compound	unit cell volume (measured) [Å³]
MoS2 (hexagonal MoS2 type, P63/mmc, 6 atoms per cell)	106.4
LiH (Fm-3m, Z = 4, diffraction)	67.59
ZrB12 (Fm-3m, Z = 4)	406.5
SrCeI4 (C2/c, Z = 4, diffraction)	917.7
Ti (ω, hexagonal, P6/mmm, 3 atoms per cell, 298 K)	52.11
KNd2CuS4 (Cmcm, 32 atoms per cell, 153 K, X-ray diffraction)	776.7
ErCo4B4 (P42/nmc, 18 atoms per cell, 298 K)	175.8
Fe2H3ClO3 (Pnma, Z = 4, 293 K, diffraction)	413.9
MgZn2 (MgZn2 type (C14), P63/mmc, Z = 4)	202.2
Ni2MnSn (L2_1 Heusler, Fm-3m, 16 atoms per cell, 300 K, powder XRD)	221.4
CuAsF6 (R-3, hexagonal axes, Z = 3, powder XRD)	316.1
AuGd (CsCl type, Pm-3m, Z = 1, 298 K)	46.69
Eu(FeAs)2 (I4/mmm, 10 atoms per cell, 295 K, powder X-ray diffraction)	185.6
NaSn4P3O12 (R3c, hexagonal axes, 120 atoms per cell, 293 K, diffraction)	1928
Zr2InC (MAX phase, P63/mmc, 8 atoms per cell)	144
TaC0.50 (alloy, α-Ta2C, hexagonal C6 type, P-3m1, Z = 2)	41.17
Sn3PO4F3 (R3, hexagonal axes, Z = 3, single crystal, 295 K, single-crystal X-ray diffraction)	563.1
Na5In2Te6 (Cmc21, 104 atoms per cell, diffraction)	3265
Na5Ca2AlP4O16 (Cc, 112 atoms per cell, diffraction)	1415
Na8(AlSiO4)6(BH4)2 (sodalite, P-43n, 54 atoms per cell, powder, X-ray Rietveld refinement)	708.8
Tm2V2O7 (cubic, Fd-3m, 88 atoms per cell)	987.3
Ba3InRu2O9 (P63/mmc, Z = 2, powder, 3.5 K, neutron Rietveld)	415.1
Fe3Al2(SiO4)3 (almandine, Ia-3d, 160 atoms per cell)	1529
KHgSb (P63/mmc, 6 atoms per cell, powder diffraction)	202.2